Simulation summary

formula & symmetry & case & theory & remark & result & experiment \\
\hline
interface of gallium phosphide with Al$_{0.125}$Ga$_{0.875}$P$_{0.875}$Sb$_{0.125}$, (001) orientation, at the in-plane lattice constant of GaP & - & - & HSE06 + spin-orbit coupling & - & electron barrier from GaP into Al$_{0.125}$Ga$_{0.875}$P$_{0.875}$Sb$_{0.125}$ -0.164 eV; hole barrier from GaP into Al$_{0.125}$Ga$_{0.875}$P$_{0.875}$Sb$_{0.125}$ -0.401 eV; calculated band gap of GaP 2.218 eV; calculated band gap of Al$_{0.125}$Ga$_{0.875}$P$_{0.875}$Sb$_{0.125}$ 1.653 eV & - \\
c-Si & - & N$_{\mathrm{Si}}$ & HSE06 & shallow levels aren't counted & highest stable q 1 e; lowest stable q -1 e & - \\
Ba2VO(PO4)2 & C2/c & (100) surface, ending in O over O and Ba & r²SCAN+U & - & site-projected magnetic moment of the outermost V atoms 0.72 μB & - \\
thallium cerium uranium sulfide (Tl$_{4}$CeU$_{3}$S$_{12}$) & Im$\bar{3}$m & - & r²SCAN+rVV10 & - & ⟨V$_{Bader}$⟩(Tl) 32.4 Å³; ⟨V$_{Bader}$⟩(Ce) 17.9 Å³; ⟨V$_{Bader}$⟩(U) 17.7 Å³; ⟨V$_{Bader}$⟩(S) 29.6 Å³ & - \\
francium potassium fluoride (FrK$_{5}$F$_{6}$) & C2/m & - & r²SCAN shifted to the HSE06 gap & - & zero-frequency electronic refractive index 1.44; optical dielectric constant 2.08; optical constant n at 589 nm 1.45; long-wavelength birefringence 0.001; Δn(589 nm) 0.001; V-number 86 & - \\
Ti3GaC2 & P63/mmc & - & r2SCAN & - & elastic shear modulus 137 GPa; Young's modulus E 325 GPa & - \\
CaHfP & P4/nmm & - & HSE06 & doubtful: it includes the strain energy of another functional's geometry & E$_{f}$ -0.91 eV atom⁻¹ & - \\
yttrium iron nickel silicide (YFeNiSi$_{2}$) & I$\bar{4}$m2 & - & r²SCAN + spin-orbit coupling & - & m$_{L}$(Ni) with spins along the c direction 0.001 μB; orbital moment μ$_{L}$ of Ni with magnetisation parallel to [1 $\bar{1}$ 0] 0.004 μB & - \\
Sc4Co3In & P4/mmm & - & r2SCAN & - & occupation n_5p per In atom 2.5; band center ε_5p − E$_{F}$ of occupied In states -2.56 eV & - \\
CoNi3Cu2 & P-3m1 & - & r2SCAN & - & cell volume per atom 10.9 Å^3/atom & - \\
α-SrSiO$_{3}$ & C2/c & (001) biaxial strain, ε = +2.4% & rigid-ion Morse (force field) & - & energy relative to the unstrained structure 3.043 meV/atom; average of the two in-plane principal stresses (tension taken as positive) 1.274 GPa & - \\
NaRhTe2 & R-3m & - & PET-MAD-S 1.6 (machine-learned potential) & - & min. optical phonon freq. at Γ (imag. as negative) 98.45 cm-1 & - \\
Li$_{6}$O$_{5}$PCl & F$\bar{4}$3m & - & r2SCAN & - & bulk modulus B 66 GPa & - \\
chromium manganese cobalt germanide (CrMnCoGe) & F$\bar{4}$3m & - & r2SCAN & - & density of states at the Fermi energy 0.26 per eV per atom & - \\
orthorhombic NbKO$_{3}$ & - & at a pressure of 5 GPa & PBEsol & - & calculated minimum vertical band gap 2.561 eV & - \\
VAu$_{6}$Cu intermetallic & P4/mmm & - & PBEsol & - & lattice parameter a 4.053 angstrom; unit-cell edge length c 7.972 angstrom; calculated density 16.44 g/cm^3; mean distance to the closest neighbouring atom 2.836 angstrom & - \\
cadmium tin iodide (CdSnI$_{4}$) & R$\bar{3}$m & - & HSE06 & - & m*$_{DOS}$,h (HSE06) 2.56 m_e; HSE06 hole complexity factor 3.4; HSE06 hole effective mass along the lightest direction 0.64 m_e; HSE06-calculated hole mass m$_{h}$ along the highest-mass direction 1.87 m_e; minimum same-k energy spacing between the topmost valence band and the next near the valence band maximum in HSE06 0.01 eV; assured hole complexity factor calculated with the HSE06 hybrid functional 3.4 & - \\
NaInTe$_{2}$O$_{6}$ & Pbca & - & PBE0 & - & cell volume per atom 15.2 Å^3/atom & volume 14.96 Å³/atom (298 K, diffraction) \\
CuGe$_{2}$P$_{3}$ & Cc & - & HSE06 + spin-orbit coupling & - & σ/τ (no doping, third principal direction, T = 300 K) 3.4e-06 ×10¹⁸ per Ω m s; σ/τ (no doping, third principal direction, T = 600 K) 0.0052 ×10¹⁸ per Ω m s; σ/τ (no doping, third principal direction, T = 900 K) 0.081 ×10¹⁸ per Ω m s & - \\
amorphous In60Ge26Sn14 oxide & - & - & r²SCAN with HSE06's shift & a learned potential made the glass & index of refraction (n) for 633 nm light 2.024 & - \\
WSe$_{6}$AtCl$_{6}$ & P$\bar{1}$ & - & HSE06 & - & calculated smallest direct band-gap energy E$_{g}$,dir 1.32 eV & - \\
Heusler SnPd$_{2}$Dy & - & - & r2SCAN & - & occupation n_5d per Dy atom 2.1; band center ε_5d − E$_{F}$ of occupied Dy states -2.95 eV; occupation n_4d per Pd atom 9.3; band center ε_4d − E$_{F}$ of occupied Pd states -3.26 eV; occupation n_5s per Sn atom 1.3; band center ε_5s − E$_{F}$ of occupied Sn states -7.91 eV & - \\
Ca2IrPdZn & Imm2 & - & PBEsol + spin-orbit coupling & - & ħΩ_p 4.0 eV; rms electron speed at E$_{F}$ 0.56 ×10⁶ m/s; total DOS at the Fermi level (both spins) 0.39 per eV per atom; EPC constant λ 0.22; transport electron-phonon coupling constant 0.21; phonon energy ħω where cumulative λ$_{tr}$(ω) reaches λ$_{tr}$/2 12 meV & - \\
ZrCl4 & P2/c & at 300 K & r²SCAN+rVV10 & - & median phonon MFP for thermal transport 8.1 nm; median heat-carrier speed 1.6 km/s; κ-weighted median phonon relaxation time 4.7 ps & - \\
calcium yttrium gallium germanide (CaYGaGe) & Amm2 & - & r2SCAN & - & ⟨V$_{Bader}$⟩(Ca) 14.6 Å³; ⟨V$_{Bader}$⟩(Y) 18.6 Å³; ⟨V$_{Bader}$⟩(Ga) 30.4 Å³; ⟨V$_{Bader}$⟩(Ge) 32.6 Å³ & - \\
CaMgRhIn$_{3}$ intermetallic & Pmma & - & r2SCAN & - & elastic shear modulus 33.3 GPa; Young's modulus E 84.8 GPa; Poisson coefficient 0.27; calculated density 6.35 g/cm^3; hydrostatic bulk modulus 62.5 GPa; elastic anisotropy (universal index) 1.4 & - \\
beryllium zirconium iodide (BeZrI$_{6}$) & Cm & - & HSE06 & - & calculated smallest direct band-gap energy E$_{g}$,dir 2.78 eV; calculated energy gap including spin-orbit interaction 2.43 eV & - \\
PdAu7 & Fm-3m & Ag substituting for Au (next to 12 Au), 3.57% Ag & HSE06 & doubtful: the k-mesh, or the interpolation on it, may be too coarse & D(E) averaged from about 0.4 eV below to about 0.4 eV above E$_{F}$ 0.220 states/eV per atom & - \\
tin arsenide (SnAs) & R3m & sheet, 1 layer thick & PET-OMAD-S (machine-learned potential) & doubtful: it includes the strain energy of another functional's geometry & E$_{f}$ 0.01 eV atom⁻¹ & - \\
FeK$_{2}$P$_{2}$O$_{7}$ & P$\bar{4}$2$_{1}$m & - & HSE06 & - & largest sphere-integrated Fe moment magnitude 3.39 μB & - \\
SrMg2(PO4)2 & P-3 & - & r2SCAN & - & n-type DOS effective mass 0.51 m_e; effective density of states at the conduction band edge at 300 K 9.2e+18 per cm³; energy separation between the two lowest conduction bands 2.25 eV; hole effective mass m$_{p}$* 9.4 m_e; m$_{dh}$* 19 m_e; 300 K effective density of valence-band states N$_{V}$ 2.1e+21 per cm³ & - \\
LaRh intermetallic & Cmcm & - & optB86b-vdW & - & lattice parameter a 3.950 angstrom; b-axis lattice constant 11.215 angstrom; unit-cell edge length c 4.184 angstrom & - \\